Calculated properties

Crystal	Space group	Theory	Volume [Å³ per atom]	experiment
Li2O	Fm-3m	BLYP	8.3	volume = 8.18 Å³/atom (diffraction)
C<sub>17</sub>H<sub>19</sub>IN<sub>2</sub>O	#2	r²SCAN+rVV10	9.5	-